B1 RbF by DFT (PBEsol) => mean linear thermal expansion coefficient at 300 K 33.52 10⁻⁶/K, mean Grüneisen parameter at 300 K 1.639, heat capacity at constant pressure at 300 K 50.46 J/(mol K), entropy at 298.15 K 80.34 J/(mol K) [measured: linear thermal expansion coefficient 27.5 10⁻⁶/K (295 K), Grüneisen parameter 1.4 (NaCl structure, from thermal data), heat capacity 50.72 J/(mol K) (rock salt, 300 K), standard entropy 75.3 J/(mol K) (rock-salt, 298 K)]
AlB2-type ZrB$_2$ by DFT (PBEsol) => mean linear thermal expansion coefficient at 300 K 4.695 10⁻⁶/K, mean Grüneisen parameter at 300 K 1.340, heat capacity at constant pressure at 300 K 48.18 J/(mol K), entropy at 298.15 K 35.19 J/(mol K) [measured: linear thermal expansion coefficient 6.9 10⁻⁶/K (hexagonal, 293 to 1273 K), heat capacity 48.2 J/(mol K) (C32, 298 K), standard entropy 35.9 J/(mol K) (298 K)]